Task: estimate the PET-MAD-S 1.6 (machine-learned potential) result for ScBaSe2F (space group P4/mmm).
Answer: V/N 24.1 A^3/atom

Q: What does DFT-r2SCAN give for Cu4FeS4 (space group I-42m)?
A: The V/N is 16.6 A^3/atom.

Task: estimate the DFT-r2SCAN result for Sn2ZnSr (space group Cmcm).
Answer: V/N 27.4 A^3/atom

Task: estimate the DFT-r2SCAN result for α-Mg2C3.
Answer: V/N 12.5 A^3/atom

Task: estimate the r²SCAN+D4 result for K2Si4O9 (space group P63/m).
Answer: V/N 11.9 A^3/atom
Experimentally, K2Si4O9 (P63/m) has a volume of 12.00 Å³/atom (diffraction).

Task: estimate the r²SCAN+rVV10 result for Mg2TlRb2Br7 (space group I4/mmm).
Answer: V/N 31.4 A^3/atom

Task: estimate the r²SCAN+D3(BJ) result for AsSe2 (space group C2/m).
Answer: V/N 24.7 A^3/atom

Q: What does DFT-PBEsol give for Ag3Rb3Sb2 (space group R-3m)?
A: The V/N is 32.5 A^3/atom.

Q: What does r²SCAN+rVV10 give for BiCuF6 (space group C2/m)?
A: The V/N is 12.3 A^3/atom.

Q: What does DFT-r2SCAN give for brannerite-type V2CdO6?
A: The V/N is 11.9 A^3/atom.
In experiments on it, the volume is 12.01 Å³/atom (diffraction).

Q: What does r²SCAN+D3(BJ) give for Kr (space group Im-3m) (pressurized to 2 GPa)?
A: The V/N is 36.3 A^3/atom.

Q: What does DFT-r2SCAN give for Np3MnLi3Se8 (space group R-3m)?
A: The V/N is 24.6 A^3/atom.

Task: estimate the DFT-PBEsol result for Pt4Rh5 (space group I4/mmm).
Answer: V/N 14.2 A^3/atom

Task: estimate the DFT-r2SCAN result for Cd5Ag (space group I4/mcm).
Answer: V/N 22.0 A^3/atom

Task: estimate the DFT-r2SCAN result for Zr3SiSe (space group Cmcm).
Answer: V/N 20.8 A^3/atom

Q: What does DFT-PBEsol give for AuSr2O2Cl (space group R-3m)?
A: The V/N is 21.6 A^3/atom.

Task: estimate the r²SCAN+rVV10 result for W2La5SrO12Cl5 (space group P-1).
Answer: V/N 16.6 A^3/atom

Task: estimate the DFT-PBEsol result for Sc4GeBiTe2 (space group P2/m).
Answer: V/N 23.9 A^3/atom

Q: What does DFT-r2SCAN give for AgMg6Sc (space group P4/mmm)?
A: The V/N is 21.3 A^3/atom.

Task: estimate the SevenNet-0 (machine-learned potential) result for CsLi2Sb (space group Pmmn).
Answer: V/N 30.9 A^3/atom

Task: estimate the DFT-PBEsol result for CsPbBiF6 (space group P312).
Answer: V/N 24.3 A^3/atom

Task: estimate the sX-LDA result for L12 PbPt3 (space group Pm-3m).
Answer: V/N 16.5 A^3/atom
In experiments on it, the volume is 16.71 Å³/atom (diffraction).

Q: What does DFT-r2SCAN give for Pd2IrLa6 (space group P2_1/c)?
A: The V/N is 31.7 A^3/atom.

Q: What does DFT-r2SCAN give for Ga2Zn2Cu7 (space group Imm2)?
A: The V/N is 12.8 A^3/atom.

Task: estimate the DFT-r2SCAN result for ordered SiSe1.2S0.8 (space group I-4).
Answer: V/N 36.2 A^3/atom

Q: What does LAK give for CaZnAl6 (space group P4/mmm)?
A: The V/N is 19.8 A^3/atom.

Q: What does HSE06+D3 give for AuPS2 (space group Pm) (+1% biaxial strain in the (100) plane)?
A: The V/N is 23.3 A^3/atom.

Q: What does DFT-r2SCAN give for Nb4GaC2 (space group P63/mmc)?
A: The V/N is 14.3 A^3/atom.

Q: What does DFT-PBEsol give for Au3CuRb4O8 (space group Cm) (pressurized to 0.5 GPa)?
A: The V/N is 20.6 A^3/atom.

Q: What does DFT-r2SCAN give for InSc3LaN5 (space group P1)?
A: The V/N is 14.5 A^3/atom.

Task: estimate the DFT-r2SCAN result for GaFe2Y (space group Pmma).
Answer: V/N 17.1 A^3/atom

Q: What does DFT-r2SCAN give for Hf9Sc3AsTe23 (space group P31m)?
A: The V/N is 31.4 A^3/atom.